{"compound": "La4 P1 S2 Se1", "space_group": "I-4m2, No. 119", "method": "SevenNet-l3i5 (machine-learned potential)", "incompressibility [GPa]": 74}
{"compound": "CaAg2In", "space_group": "Fm-3m", "method": "r2SCAN", "incompressibility [GPa]": 62}
{"compound": "ZnSbI", "space_group": "Cmcm", "method": "rVV10", "incompressibility [GPa]": 23}
{"compound": "Ta4AlC3", "space_group": "P63/mmc", "measured": "bulk modulus = 260 GPa", "method": "PET-OMat, Reuss's bound at 300 K, on a structure that the potential relaxed and DFT didn't", "incompressibility [GPa]": 225}
{"compound": "Fe1 Mg3 O4", "space_group": "P2_1/m, No. 11", "measured": "Mg0.75Fe0.25O (alloy, Fm-3m): bulk modulus = 160 GPa (300 K, spin-crossover EOS refit)", "method": "r2SCAN+U", "incompressibility [GPa]": 161}
{"compound": "Ce1 H4 Sr1", "space_group": "P4/mmm, No. 123", "method": "PBEsol", "incompressibility [GPa]": 49}
{"compound": "Pd3PtAl4", "space_group": "R3", "method": "r2SCAN", "incompressibility [GPa]": 176}
{"compound": "Mg30 Sn1 Te32", "space_group": "P-43m, No. 215", "method": "r2SCAN+rVV10", "incompressibility [GPa]": 35}
{"compound": "Ge1 Pd8", "space_group": "I4/mmm, No. 139", "method": "GFN1-xTB (tight binding)", "remark": "doubtful: it relaxed to a cell whose proportions differ from the given one's by over 8%", "incompressibility [GPa]": 137}
{"compound": "As1 Mn1 Ni1", "space_group": "Pnma, No. 62", "method": "r2SCAN", "incompressibility [GPa]": 126}
{"compound": "As1 B2 Ga2 P1 Sb2", "space_group": "C2, No. 5", "method": "PBEsol", "incompressibility [GPa]": 88}
{"compound": "Ac1 Al2 Cd1 Mg1", "space_group": "I-4m2, No. 119", "method": "r2SCAN", "incompressibility [GPa]": 58}
{"compound": "Hg2 Mg1 S3", "space_group": "Cmc2_1, No. 36", "method": "r2SCAN+rVV10", "incompressibility [GPa]": 61}
{"compound": "Bi6 O12 Ru1", "space_group": "P-1, No. 2", "method": "r2SCAN", "incompressibility [GPa]": 81}
{"compound": "Ba3TaAs3O", "space_group": "Pnma", "method": "r2SCAN+rVV10", "incompressibility [GPa]": 42}
{"compound": "Co8 Fe4 Ga1 Si3", "space_group": "Pm-3m, No. 221", "method": "SevenNet-0 (machine-learned potential)", "incompressibility [GPa]": 207}
{"compound": "Ir1 Mn1 Rh2", "space_group": "P4/mmm, No. 123", "method": "r2SCAN", "incompressibility [GPa]": 246}
{"compound": "Br4 Cr1 Li1", "space_group": "P2/m, No. 10", "method": "vdW-DF-C09", "incompressibility [GPa]": 25}
{"compound": "monoclinic NaNiO2", "measured": "bulk modulus = 119.6 GPa (monoclinic Jahn-Teller distorted layered, 290 K, high-pressure neutron powder diffraction)", "method": "r2SCAN+U", "incompressibility [GPa]": 126}
{"compound": "Al1 Fe1 V1", "space_group": "I4mm, No. 107", "method": "r2SCAN", "incompressibility [GPa]": 125}
{"compound": "Ag3 Ba2 Ga4 Zn1", "space_group": "P-4m2, No. 115", "method": "r2SCAN", "incompressibility [GPa]": 54}
{"compound": "Li1 Mg1 Pd1 Sb1", "space_group": "F-43m, No. 216", "method": "r2SCAN", "incompressibility [GPa]": 79}
{"compound": "As1 Sc3 Te2", "space_group": "C2/c, No. 15", "method": "r2SCAN", "incompressibility [GPa]": 72}
{"compound": "ordered BeAs0.5P1.5", "space_group": "Imm2, No. 44", "method": "r2SCAN", "incompressibility [GPa]": 92}